{"formula": "usovite (Ba2CaMgAl2F14)", "case": "at 600 K", "xc": "r²SCAN", "size of cubic forces relative to harmonic forces in per cent for classical thermal motion": 23, "Γ_4ph as a percentage of Γ_total for heat-carrying phonons": 17, "percentage of κ_lat carried by phonon coherences": 56}
{"formula": "ScIn3AlN5", "sg": "Imm2", "xc": "HSE06", "calculated minimum direct energy gap [eV]": 1.604}
{"formula": "BiInSnGeTe6", "sg": "P-3", "xc": "r2SCAN+rVV10", "volume per atom [Å^3/atom]": 34}
{"formula": "(10-12) Ho3P2Se surface", "sg": "P-3m1", "xc": "r²SCAN", "remark": "on (10−12), N next to Ho, H to Ho and P", "r2SCAN NH3* dissociation barrier [eV]": 1.28, "r2SCAN E_act for surface dissociation of NH3 (gas-phase initial state) [eV]": 0.22, "adsorption energy ΔE_ads of NH3 dissociated into neighboring fragments, calculated with r2SCAN [eV]": 0.05, "energy of the NH3 dissociation transition state with the r2SCAN functional [eV]": 0.223}
{"formula": "In2GaAlS4 (indium gallium aluminum sulfide)", "sg": "I-4", "xc": "r2SCAN+rVV10", "effective mass of electrons in the (001) plane [m_0]": 0.37, "effective electron mass in the c direction [m_0]": 0.47}
{"formula": "LaCu2GaGe (lanthanum copper gallium germanide)", "sg": "P4/nmm", "xc": "r²SCAN", "interband part of Im ε(ω) at a photon energy of 3 eV": 12, "interband part of Im ε(ω) at a photon energy of 5 eV": 8.1}
{"formula": "TlSnVI6", "sg": "P312", "xc": "r2SCAN+U+rVV10", "number of 6s electrons per thallium atom in filled states": 2.0, "centre of gravity of the occupied Tl 6s states with respect to the top of the valence band [eV]": -4.47, "number of 6p electrons per thallium atom in filled states": 1.0, "number of 5s electrons per tin atom in filled states": 1.7, "centre of gravity of the occupied Sn 5s states with respect to the top of the valence band [eV]": -6.11, "number of 5p electrons per tin atom in filled states": 1.9}
{"formula": "UNi2SiC", "sg": "Cmcm", "xc": "r²SCAN", "closest Ni–C contact distance [angstrom]": 1.93, "closest Ni–Si contact distance [angstrom]": 2.30, "closest U–C contact distance [angstrom]": 2.47}
{"formula": "Fr2PtPo2", "sg": "Immm", "xc": "r2SCAN+rVV10", "zz component of the Fr electric-field-gradient tensor in its principal axis system [×10²¹ V/m²]": 17.4, "Fr-site field-gradient asymmetry parameter": 0.86, "zz component of the Po electric-field-gradient tensor in its principal axis system [×10²¹ V/m²]": -76.8, "Po-site field-gradient asymmetry parameter": 0.17}
{"formula": "SrPd7Sn2P2", "sg": "C2/m", "xc": "r²SCAN", "Fermi-level DOS including spin-orbit effects [per eV per atom]": 0.40}
{"formula": "Pb2HfNbO6 (lead hafnium niobium oxide)", "sg": "Fm-3m", "xc": "GGA-PBEsol", "K0 [GPa]": 188}
{"formula": "PtSeTe", "sg": "P2_1/m", "case": "neutral Se vacancy (VSe), 24-atom cell, from the pure elements", "xc": "GGA-PBEsol", "formation energy E_f [eV]": 1.8}
{"formula": "CuHg2BSe4", "sg": "I-4", "case": "holes", "xc": "r2SCAN + SOC", "remark": "The undoped crystal's own electrons and holes change the coefficient by 10 μV/K or more up to 10¹⁹ per cm³ at 300 K, up to 10²⁰ at 600 K and up to 10²⁰ at 900 K, and the second set's often at heavier doping and lower temperature too. Those values, of which some even have their sign reversed, hang on the gap, and on giving electrons and holes the same relaxation time. r2SCAN usually makes a gap too narrow", "peak thermoelectric power factor per relaxation time at 300 K for a thermopower magnitude of 100 μV/K or more [×10¹⁰ W/(m K² s)]": 11}
{"formula": "Fe6ZnGe6 (iron zinc germanide)", "sg": "P6/mmm", "xc": "r²SCAN", "largest local spin moment inside an integration sphere [Bohr magnetons]": 2.51, "min E(other magnetic orders) − min E(altermagnetic orders) [meV per magnetic atom]": -249}
{"formula": "Na6AuBr8 (sodium gold bromide)", "sg": "I4/mmm", "xc": "r2SCAN+rVV10", "electron effective mass mn* (density of states) [m_0]": 16, "effective DOS Nc (T = 300 K) [cm^-3]": 1.6e+21, "energy of the next same-spin conduction band above the lowest conduction band [eV]": 2.22, "hole effective mass mp* [m_0]": 11, "mdh* [m_0]": 6.7, "effective density of states in the valence band at 300 K [cm^-3]": 4.3e+20}
{"formula": "HfTa6Sn6 intermetallic", "sg": "P6/mmm", "xc": "r²SCAN", "resistivity × MFP, worst axis [×10⁻¹⁶ Ω m²]": 33.8}
{"formula": "Zr3Co8Ir intermetallic", "sg": "R3m", "xc": "r²SCAN", "first-neighbor distance r(Co–Co) [angstrom]": 2.39, "closest Zr–Co contact distance [angstrom]": 2.69, "closest Co–Ir contact distance [angstrom]": 2.76}
{"formula": "LiErO2 (lithium erbium oxide)", "sg": "I4_1/amd", "xc": "r²SCAN", "formation energy [eV per atom]": -3.2}
{"formula": "NbPdSi (niobium palladium silicide)", "sg": "Pnma", "xc": "r²SCAN", "modulus of rigidity [GPa]": 89.2, "Young's modulus [GPa]": 234, "Poisson's ratio (μ)": 0.31, "density [g/cm3]": 8.36, "incompressibility K [GPa]": 208, "universal elastic anisotropy index": 0.46}
{"formula": "Fe(C3H6O)2(SCN)2", "sg": "P-1", "xc": "r2SCAN+rVV10 and HSE06", "ε(0)": 4}
{"formula": "Y6Ru4AgAu intermetallic", "sg": "I4/mmm", "xc": "HSE06", "volume per atom [Å^3/atom]": 21}
{"formula": "Ca2MgAsP", "sg": "Cmc2_1", "xc": "r²SCAN", "second-order elastic constant C44 [GPa]": 33.6, "second-order elastic constant C55 [GPa]": 41.6, "second-order elastic constant C66 [GPa]": 38.0}
{"formula": "ZrCr2Al4 intermetallic", "sg": "I4/mmm", "xc": "r²SCAN", "avg. Bader charge (Zr) [e]": 1.07, "avg. Bader charge (Cr) [e]": -0.13, "avg. Bader charge (Al) [e]": -0.21}
{"formula": "BaCdAsF", "sg": "P4/nmm", "xc": "HSE06 + SOC", "carrier concentration n = p in the undoped material at 900 K [cm^-3]": 3.6e+15}
{"formula": "Cu2ZnGeTeS3", "sg": "Cm", "case": "Zr on Ge's site", "xc": "the study of a defect (r2SCAN, against HSE06's band edges)", "formation energy of the defect with the Fermi level at mid-gap, under growth conditions that favour it [eV]": 1.17}
{"formula": "boron nitride", "sg": "P-6m2", "case": "+1.5% uniaxial strain along [0001]", "xc": "HSE06+BSE", "binding energy of the lowest zero-momentum exciton [eV]": 0.718, "energy of the first bright exciton [eV]": 5.107, "refractive index at 589 nm including excitonic effects": 2.168, "expt.": "unstrained BN (4-coordinated): refractive index = 2.117 (at 589 nm); unstrained BN (hBN, P63/mmc): exciton binding energy = 149 meV (single crystal, optical absorption and cathodoluminescence)"}
{"formula": "Ga2TeSe", "sg": "R3m", "xc": "HSE06+D3", "calculated VBM–CBM gap [eV]": 1.1, "expt.": "GaTe0.5Se0.5 (alloy, monoclinic, C2/m): band gap = 1.8 eV (nanostructure, photoluminescence)"}
{"formula": "KMgVBr6", "sg": "C2/c", "xc": "r2SCAN+U+rVV10", "number of 3p electrons per potassium atom in filled states": 6.0, "centre of gravity of the occupied K 3p states with respect to the top of the valence band [eV]": -12.24, "number of 3d electrons per vanadium atom in filled states": 3.4, "centre of gravity of the occupied V 3d states with respect to the top of the valence band [eV]": -1.61, "number of 4p electrons per bromine atom in filled states": 5.6, "centre of gravity of the occupied Br 4p states with respect to the top of the valence band [eV]": -1.82}
{"formula": "TaMn2B4 (tantalum manganese boride)", "sg": "Immm", "xc": "r²SCAN", "pressure shift rate of the highest-frequency vibrational mode [cm-1/GPa]": 3.6, "Grüneisen parameter of the highest-frequency mode": 1.18, "smallest Gruneisen parameter of phonon modes at 50 cm-1 and above": 0.74, "bulk modulus B [GPa]": 262}
{"formula": "Al2PAs", "sg": "Pmn2_1", "xc": "vdW-DF-cx", "CBM effective mass [m_0]": 0.32}
{"formula": "MnV2TeO7", "sg": "P-1", "xc": "r2SCAN+U", "second-order elastic constant C24 [GPa]": -0.9, "second-order elastic constant C25 [GPa]": -7.1, "second-order elastic constant C26 [GPa]": 12.4, "second-order elastic constant C34 [GPa]": -0.6, "second-order elastic constant C35 [GPa]": -1.1, "second-order elastic constant C36 [GPa]": 4.7}
{"formula": "indium silicon oxide glass (Si/(In+Si) = 0.21)", "xc": "r2SCAN+rVV10", "remark": "a learned potential made the glass", "density [g/cm3]": 5.964, "Young's modulus [GPa]": 96.108, "cation coordination number (mean)": 5.303, "avg. bond length [angstrom]": 2.075, "per-atom formation energy [eV per atom]": -2.054}